GeSbP in Pm was studied in r2SCAN+rVV10, where its incompressibility equals 37 GPa. Fe8N in I4/mmm was studied in r²SCAN, where its incompressibility equals 191 GPa. Within r²SCAN, YCrS3 in Pnma is found to have an incompressibility of 92 GPa. Measurements on ZrN (Fm-3m) find a bulk modulus of 248 GPa. rock salt zirconium nitride was studied in optB88-vdW, where its incompressibility equals 255 GPa. Ag2PdSn in P4/mmm was studied in GGA-PBEsol, where its incompressibility equals 126 GPa. Within r²SCAN, YZrO2N in P63cm is found to have an incompressibility of 179 GPa. Ba3Co(CN)3 in P63/m was studied in r²SCAN, where its incompressibility equals 56 GPa. Within r²SCAN, Zr3O in R-3c is found to have an incompressibility of 139 GPa. Within r2SCAN+U, RbCrUO6 in P21/c is found to have an incompressibility of 40 GPa. ZnAuF6 in P21/c was studied in r²SCAN, where its incompressibility equals 32 GPa. Within r2SCAN+rVV10, Cu3Au-type MnNi3 is found to have an incompressibility of 198 GPa. Within r²SCAN, Ni2Rh2Zn in I4/mmm is found to have an incompressibility of 204 GPa. Within r²SCAN, Sc3Cu2In in P4/mmm is found to have an incompressibility of 87 GPa. Within r²SCAN, CoCu in P-6m2 is found to have an incompressibility of 182 GPa. Within r²SCAN, Pr2SiP in Cmcm is found to have an incompressibility of 77 GPa. Within rVV10, Ca3In3S3ICl2 in Cm is found to have an incompressibility of 21 GPa.